Computed values

When FeNi3 (I4/mmm) is calculated with DFT (r2SCAN), the DOS(E_F) is 0.98 per eV per atom.

When Fr2KGdAt6 (Fm-3m) is calculated with r2SCAN+rVV10, the magnetic moment on the gadolinium atom is 7.01 μ_B.

As measured, MgTiO3 (R-3) has a = 5.057, c = 13.903 Å (powder X-ray diffraction). We ran AM05 on geikielite (MgTiO3) and found that its unit cell dimension a is 5.055 Å and its c-axis length is 13.897 Å.

When BiSc3S6 (P21/m) is calculated with DFT (r2SCAN), the m_h* at 14° from [10−1] is 0.59 m_0, the hole effective mass along [010] is 1.1 m_0 and the m_h* at 15° from [101] is 2.1 m_0.

We ran hybrid DFT (HSE06) on Ag2FeSnS4 (Fmm2) and found that its largest local magnetic moment (spin contribution) is 3.554 μ_B.

We ran vdW-DF on the (110) surface plane of La2YNi (P4mm) (4.9 Å thick) (remark: doubtful: it includes the strain energy of another functional's geometry) and found that its surface energy per unit area is 0.9 J/m².

We ran hybrid DFT (HSE06) on CaAl2Si2O8 (P-3c1) and found that its theoretical VBM–CBM gap is 6.6 eV.

We ran DFT (r2SCAN) on InTi4N3 (P63/mmc) and found that its shear elastic modulus is 143 GPa and its Young's modulus E is 348 GPa.